Q: What does PET-OMAD-S (machine-learned potential) give for CuAg3Ga2Al2Te8 (C2)?
A: The formation enthalpy is -0.22 eV per atom.

Q: What does HSE06 hybrid DFT give for SrIrCoB2 (strontium iridium cobalt boride) (I-4m2)?
A: The formation enthalpy is -0.39 eV per atom.

Task: estimate the r2SCAN meta-GGA result for intermetallic Li3Mn3Sn2 (Pn-3m).
Answer: formation enthalpy -0.20 eV per atom

Q: What does GGA-PBEsol give for Cu2MnSiSSe3 (Cm)?
A: The formation enthalpy is -0.33 eV per atom.

Q: What does vdW-DF-cx give for fluorite-type lanthanum dihydride (Fm-3m)?
A: The formation enthalpy is -0.66 eV per atom.
Experimentally, it has a formation enthalpy of -208 kJ/mol (roughly).

Q: What does r2SCAN meta-GGA give for Rb3CoAg2H9 (rubidium cobalt silver hydride) (R-3m)?
A: The formation enthalpy is -0.10 eV per atom.

Q: What does r2SCAN meta-GGA give for intermetallic MnFeZn2 (I4/mmm)?
A: The formation enthalpy is -0.05 eV per atom.

Q: What does r²SCAN+rVV10 give for LiZnCl3 (Cmc21)?
A: The formation enthalpy is -1.70 eV per atom.

Task: estimate the r2SCAN meta-GGA result for CaRuN3 (calcium ruthenium nitride) (P2/m).
Answer: formation enthalpy -0.36 eV per atom

Task: estimate the r²SCAN+U result for LuTiO3 perovskite.
Answer: formation enthalpy -3.56 eV per atom

Task: estimate the r2SCAN meta-GGA result for intermetallic ThPtPb (F-43m).
Answer: formation enthalpy -1.03 eV per atom

Q: What does r2SCAN meta-GGA give for intermetallic Nb5MoSn2 (P-4m2)?
A: The formation enthalpy is -0.21 eV per atom.